DFT-PBE predicts that CuAlTe2 in I-42d has a V/N of 28.0 Å^3/atom.
DFT-PBEsol predicts that ScMgGe in P63/mmc has a V/N of 18.6 Å^3/atom.
As measured, GeO2 (P42/mnm) has a volume of 9.26 Å³/atom (diffraction). DFT (LDA) gives rutile GeO2 in P42/mnm a V/N of 9.4 Å^3/atom.
Experimentally, unstrained AlAs (F-43m) has a volume of 22.67 Å³/atom (diffraction). PET-MAD-S 1.6+D3(BJ) (machine-learned potential) predicts that B3 aluminum arsenide (-1% biaxial strain in the (111) plane) has a V/N of 22.3 Å^3/atom.